Simulation summary

r2SCAN meta-GGA gives CaGeO3 wollastonite a square root of the 1D mean-square displacement of O at 0 K of 6.2 pm, a square root of the 1D mean-square displacement of O at 300 K of 10.7 pm, a square root of the 1D mean-square displacement of Ca at 0 K of 4.8 pm, a square root of the 1D mean-square displacement of Ca at 300 K of 8.7 pm, a square root of the 1D mean-square displacement of Ge at 0 K of 3.7 pm and a square root of the 1D mean-square displacement of Ge at 300 K of 7.7 pm.
r²SCAN shifted to the HSE06 gap gives tetragonal Ag2BeSnS4 [I-42m, No. 121] a theoretical energy difference ΔE (absorption onset minus band gap) of 0.03 eV, a direct-transition absorption onset at α = 10 × 10⁴ cm⁻¹ of 3.19 eV, a direct-transition absorption coefficient α(589 nm) of 4.1 per μm and an ideal solar cell efficiency for a 0.5 μm thick absorber with direct absorption only of 30.7 %.
r²SCAN+rVV10 gives monoclinic Tc2Br3F3 [P2/c, No. 13] a shortest Tc–F distance of 1.91 angstrom and a shortest Tc–Br distance of 2.40 angstrom.
N12 predicts that monoclinic Nb10Mo [C2/m, No. 12] (at 2 GPa) has a theoretical band gap of 0.00 eV.
GGA-PBEsol predicts that rhombohedral Sr2Pt3Cu [R-3m, No. 166] has an average DOS within approximately ±0.4 eV of the Fermi level of 0.461 states/eV per atom and a maximum phonon frequency at Γ (simulation cell) of 205.4 cm⁻¹.
r2SCAN meta-GGA predicts that orthorhombic YCoSi2 [Cmcm, No. 63] has a superconducting Tc for a Coulomb pseudopotential of 0.10 of 2.0 K and a superconducting Tc for a Coulomb pseudopotential of 0.16 of 0.54 K.
r²SCAN+rVV10 predicts that trigonal Sb2Te3 [P-3m1, No. 164] has an electron mass m* in the basal (ab) plane of 0.11 m₀ and an effective electron mass in the c direction of 0.29 m₀.
r2SCAN meta-GGA predicts that cubic CsRbAuI [F-43m, No. 216] has a frequency of the lowest Γ-point optical mode (negative values denote imaginary frequencies) of 39.30 cm⁻¹.
HSE06 + SOC gives conduction electrons in orthorhombic Ba3SiO [Imma, No. 74] a maximum S²σ/τ at 300 K of 4.6 ×10¹⁰ W/(m K² s), a maximum S²σ/τ at 600 K of 14 ×10¹⁰ W/(m K² s) and a maximum S²σ/τ at 900 K of 29 ×10¹⁰ W/(m K² s).
r2SCAN meta-GGA predicts that monoclinic V2W3Mo2 [C2/m, No. 12] has a n(V 3d) per atom summed over filled states of 3.9, a mean energy of the filled vanadium 3d states measured from the Fermi level of -1.71 eV, a n(W 5d) per atom summed over filled states of 4.9, a mean energy of the filled tungsten 5d states measured from the Fermi level of -2.68 eV, a n(Mo 4d) per atom summed over filled states of 5.3 and a mean energy of the filled molybdenum 4d states measured from the Fermi level of -2.72 eV.
r²SCAN + SOC gives trigonal HfW2O8 [P-3m1, No. 164] a spin splitting of the valence band of 0.00 meV, a valence-band spin-splitting coefficient α of 0.00 eV Å, a conduction-band spin splitting of 0.00 meV and a spin-splitting coefficient α for conduction electrons of 0.00 eV Å.
optPBE-vdW gives the tetragonal YTe2(100) surface [P4/nmm, No. 129] (film 19.7 angstroms in thickness) a theoretical band gap of 0.00 eV.
r²SCAN+rVV10 gives Sn2SiTe6 [P-1] a cell volume per atom of 31.9 Å3/atom.
r²SCAN+rVV10 gives monoclinic Cs2TiSe4 [C2/m, No. 12] a conduction-band effective mass of 5.60 m₀.
r2SCAN meta-GGA predicts that tetragonal Y4In2O [I4/mmm, No. 139] has a stiffness matrix element C11 of 145 GPa, a stiffness matrix element C12 of 45.5 GPa, a stiffness matrix element C13 of 36.3 GPa, a stiffness matrix element C33 of 120 GPa, a stiffness matrix element C44 of 34.0 GPa and a stiffness matrix element C66 of 62.2 GPa.
GGA-PBEsol predicts that Rh2CdIn3 [Fmmm] has a frequency of the lowest Γ-point optical mode (negative values denote imaginary frequencies) of 23.49 cm⁻¹.
r2SCAN meta-GGA predicts that trigonal TaW4Mo [P-3m1, No. 164] has a G-modulus of 139 GPa, a Young's modulus E of 361 GPa, a Poisson ratio of 0.30, a ρ of 17.4 g cm⁻³, a bulk modulus B of 294 GPa and a universal elastic anisotropy (AU) of 0.10.
PET-OMat-S (machine-learned potential) predicts that tetragonal MgSc3FeCo [I4/mmm, No. 139] has a formation energy per atom of -0.20 eV per atom.
r²SCAN+rVV10 gives hexagonal AlAsO3 [P6_322, No. 182] an interlayer sliding barrier of 2.42 meV Å⁻² and a barrier height for layer gliding (at the higher-barrier gap where there are two) of 2.42 meV Å⁻².
HSE06 hybrid DFT predicts that cubic Cs2HfI6 [Fm-3m, No. 225] has a unit-cell parameter a of 11.90 angstrom, a ρ of 4.748 g cm⁻³ and an average nearest-neighbor distance of 3.145 angstrom. In experiments on it, a = 11.609 Å (diffraction).
r2SCAN meta-GGA gives Sc2CoNiGa10 [P4/mmm] a Bader volume averaged over Sc sites of 11.0 Å^3, a Bader volume averaged over Co sites of 13.7 Å^3, a Bader volume averaged over Ni sites of 13.8 Å^3 and a Bader volume averaged over Ga sites of 17.2 Å^3.
r²SCAN+U gives Cs2FeO4 [Pnma] a bulk modulus K of 26 GPa.
r2SCAN meta-GGA predicts that Pd2Zn2In [P4/mbm] has an electric field gradient Vzz at Pd of -5.90 ×10²¹ V/m², an EFG asymmetry (Pd) of 0.36, a Pd quadrupolar coupling magnitude of 94.1 MHz, a highest ν_NQR(Pd) of 27.5 MHz, an electric field gradient Vzz at Zn of -3.29 ×10²¹ V/m² and an EFG asymmetry (Zn) of 0.16.
r²SCAN+U predicts that CsPuF5 [C2/c] has a μ_0M_s of 0.25 T.